Formula, Space group, Case, Method, Remark, Result, experiment
Fe2TeSe, P4mm, -, r²SCAN+rVV10, -, average Bader volume of Fe 13.1 Å³; average Bader volume of Te 35.9 Å³; average Bader volume of Se 29.1 Å³, -
(11-20)-oriented PtNiO3 surface, "R-3, #148", t_film = 10.3 Å, r²SCAN+rVV10, not the ground state; doubtful: it includes the strain energy of another functional's geometry, surface energy σ 2.1 J m⁻², -
AlNbTa14, "Cmmm, #65", -, r²SCAN, -, optical absorption per unit volume of a small spherical particle in water between 400 and 700 nm 17 μm²/μm³; optical absorption per unit volume of a small spherical particle in water between 700 and 1350 nm 4.0 μm²/μm³, -
Mn2CuO4, "P21/c, #14", -, r²SCAN+U, -, V/N 11 Å³/atom, Mn2CuO4 (Fd-3m): volume 10.25 Å³/atom (diffraction)
β-Si3N4, -, O-O pair (O(i)–O(i)), HSE06, O_i–O_i can rearrange into a lower defect, (0/−1) acceptor level above the valence band 1.97 eV; (0/−1) acceptor level below the conduction band 3.81 eV; (−1/−2) double acceptor level above the valence band 2.50 eV; (−1/−2) double acceptor level below the conduction band 3.28 eV, -
RuCr4Mo, "F-43m, #216", -, r²SCAN, -, EFG V_zz (Mo) 0.00 ×10²¹ V/m²; EFG V_zz (Cr) -1.52 ×10²¹ V/m²; EFG asymmetry parameter η at the Cr site 0.00; Cr NQCC (absolute value) 5.52 MHz; frequency of the uppermost Cr NQR line 2.76 MHz; EFG V_zz (Ru) 0.00 ×10²¹ V/m², -
Cu2MgGeTe3Se, "Cm, #8", -, r²SCAN, -, V/N 27 Å³/atom, -
Pd2BaSbP, "I4/mmm, #139", -, r²SCAN, -, calculated band gap E_g 0.0 eV, -
La2ScAu, P4mm, -, HSE06, doubtful: it relaxed to a cell whose proportions differ from the given one's by over 8%, calculated band gap E_g 0.0 eV, -
InCuScY, "F-43m, #216", -, HSE06, -, calculated band gap E_g 0.0 eV, -
ordered Sr0.5Ca0.5TiO3, "Pmc21, #26", -, r²SCAN shifted to the HSE06 gap, -, long-wavelength index of refraction 2.20; ε_∞ 4.85; refractive index n (λ = 589 nm) 2.28; Δn (long-wavelength limit) 0.026; birefringence Δn at 589 nm 0.029; Abbe's number 21, -
MgLiH3, "R3c, #161", -, r²SCAN, -, calculated band gap E_g 4.7 eV, -